{"formula": "Na3NbO4 (C2/m, Z = 8, 300 K, diffraction)", "source": "experimental", "volume of the unit cell [Å³]": 784}
{"formula": "LaN (rock salt, Fm-3m, Z = 4)", "source": "experimental", "volume of the unit cell [Å³]": 147}
{"formula": "AgCN (trigonal, R3m, hexagonal axes, Z = 3)", "source": "experimental", "volume of the unit cell [Å³]": 164}
{"formula": "K2C2 (I41/acd, 32 atoms per cell, 298 K, powder X-ray diffraction)", "source": "experimental", "volume of the unit cell [Å³]": 846}
{"formula": "Zr2TlC (P63/mmc, Z = 2, experimental value quoted in a DFT paper's table)", "source": "experimental", "volume of the unit cell [Å³]": 144}
{"formula": "SiIr (Pnma, Z = 4, diffraction)", "source": "experimental", "volume of the unit cell [Å³]": 112}
{"formula": "GaMo4Se8 (Imm2, Z = 2, 35 K, diffraction)", "source": "experimental", "volume of the unit cell [Å³]": 525}
{"formula": "C9SF5 (P-1, Z = 4, 90 K, diffraction)", "source": "experimental", "volume of the unit cell [Å³]": 726}
{"formula": "SrS (Fm-3m, Z = 4)", "source": "experimental", "volume of the unit cell [Å³]": 218}
{"formula": "RuSe2 (C2 (pyrite type), Pa-3, 12 atoms per cell, diffraction)", "source": "experimental", "volume of the unit cell [Å³]": 208}
{"formula": "Nd3Co13B2 (P6/mmm, 18 atoms per cell, 503 K)", "source": "experimental", "volume of the unit cell [Å³]": 247}
{"formula": "Mn3Sn (P63/mmc, Z = 2, diffraction)", "source": "experimental", "volume of the unit cell [Å³]": 126}